Calculated properties

Calculations on Al2 Ba3 Ge4 (C2/m) with r2SCAN yield a plasma frequency of 2.09 eV, a vF,rms of 2.97 ×10⁵ m/s, a bulk resistivity × electron mean free path of 36.5 ×10⁻¹⁶ Ω m², a lowest plasma frequency ωp of 1.49 eV, a maximum plasma frequency of 2.36 eV and a ρλ product along the best axis of 29.9 ×10⁻¹⁶ Ω m².
Calculations on Al3 Cu1 Y2 (Cm) with r2SCAN yield a density of electronic states at εF of 0.48 per eV per atom.
With HSE06, we obtain for Ag1 B1 Mg2 O4 (I-42m) a me* of 0.38 m_0.
Calculations on a (100) slab of As3 Se6 Y7 (C2/m) with r2SCAN+rVV10 yield a γ_surf of 0.6 J m-2.
Calculations on FrLiSnF6 (P312) with r2SCAN shifted to the HSE06 gap + spin-orbit coupling yield a long-wavelength refractive index of 1.43, an optical dielectric constant of 2.04, a 589 nm refractive index of 1.44, an optical birefringence (λ → ∞) of 0.004, a birefringence (λ = 589 nm) of 0.004 and a νd of 79.
Calculations on Cd1 Hf1 O5 Si1 (C2/c) with PBEsol (remark: doubtful) yield an orientationally averaged effective hole mass (harmonic average) of 3.046 m_0.
Calculations on Al1 Cu2 In1 Se4 (I-4) with PBEsol yield an E_f of -0.5 eV atom⁻¹.
Calculations on Nb5Si3 (I4/mcm) (-3.6% biaxial strain in the (110) plane, other dimensions held) with MACE-MPA-0 (machine-learned potential) yield a strain-induced change in total energy of 80.22 meV atom⁻¹ and an average in-plane normal stress (+ tensile, − compressive) of -23.60 GPa.
Calculations on the Cu–Se antisite pair in pyrite-type CuSe2 (charge: 0) with r2SCAN yield a site-exchange energy for two neighboring atoms of 1.78 eV.
With r2SCAN, we obtain for Pt-for-Ti substitution at the TiSi/Si interface, TiSi(010) ∥ Si(110) (2D concentration of 0.8×10¹⁴ atoms per cm²) (remark: another sort of site lies lower; a nearly equal site gives another shift; the contact is strongly strained; an idealized interface; this method failed its lab check) a segregation energy from bulk TiSi of -0.97 eV.
With HSE06, we obtain for Ti on Hf's site in amorphous HfAl2O5 (mean over sites) (remark: this method failed its lab check; a learned potential made the glass; the carrier often lies away from the defect) a (+/0) charge transition level above the VBM of 1.01 eV and a (+/0) charge transition level below the CBM of 4.72 eV.
Calculations on Nb1 P1 V1 (Pnma) with r2SCAN yield an electron–phonon mass-enhancement parameter λ of 0.57, a share of the total EPC constant due to the three lowest-frequency phonon branches of 17 %, a SC transition temperature (Tc) of 3.3 K, an anisotropic superconducting transition temperature of 3.3 K, a Tc (McMillan) of 3.6 K and a Tc (Allen-Dynes) of 3.7 K.
With MACE-MPA-0 (machine-learned potential), we obtain for Ga1 Pt1 Sc2 (P4/mmm) a volume per atom of 18 Å3/atom.
Calculations on the (100) surface of NpOs2Si2 (I4/mmm) (6.2 Å film) with PBEsol yield a γ_surf of 2.6 J m-2.
With HSE06, we obtain for a tin substitutional on tantalum (site 2 of 2) in anosovite-type Ta3N5 (8.33% Sn substitution) a calculated largest energy gap near the Fermi level of 2.346 eV and a calculated HOMO-LUMO energy gap ΔEHL of 0.000 eV.
Calculations on ZrAu3Zn (C2/m) with r2SCAN yield a color coordinate L* of 78, an a* coordinate in CIELAB color space of 0.00, a b* (CIELAB color) of 2 and a C* value in CIELAB color space of 2.
With r2SCAN+rVV10, we obtain for Nb1 Se6 V1 (Pm) a shear modulus of elasticity of 25 GPa and a tensile modulus of 62 GPa.
Calculations on C5H4O2S3 (P21/c) with r2SCAN+rVV10 yield an electron density-of-states effective mass of 6.2 m_0, an effective density of states in the conduction band at 300 K of 3.9e+20 per cm³, an energy separation to the next conduction band of 0.00 eV, a hole effective mass mh* of 7.7 m_0, a valence band DOS mass of 8.9 m_0 and an effective DOS Nv (T = 300 K) of 6.7e+20 per cm³.
With r2SCAN, we obtain for Na8CmO6 (P-1) a Cm 6d orbital occupancy per atom of 1.5, an occupied Cm 6d band center relative to the VBM of -2.63 eV, a Cm 5f orbital occupancy per atom of 6.9, an occupied Cm 5f band center relative to the VBM of -1.83 eV, a 2p orbital population per O atom (occupied states) of 5.2 and an occupied O 2p band centre relative to the VBM of -1.79 eV.
Calculations on Fe3 Li2 O8 Pt1 (R-3m) with r2SCAN+U yield a magnetization M of 1.0 μ_B/atom.
Calculations on the (001) surface of Sr2SnVO6 (P21/c) (ending in Sr2O2 over 2 O, from the bulk band edges) with HSE06 yield a surface ionisation energy of 3.7 eV.
Calculations on rock-salt EuSe (Fm-3m) with PBE yield a volume per atom of 28 Å3/atom. In the lab, it shows a volume of 29.66 Å³/atom (diffraction).
With r2SCAN, we obtain for a (110) slab of Re1 Si1 (P4/nmm) a γ_surf of 2.1 J m-2.
Calculations on Ga3 In3 S2 Se1 Te3 (P1) with r2SCAN+D3(BJ) yield a lowest zone-center optical phonon frequency (negative if imaginary) of 46.41 cm-1.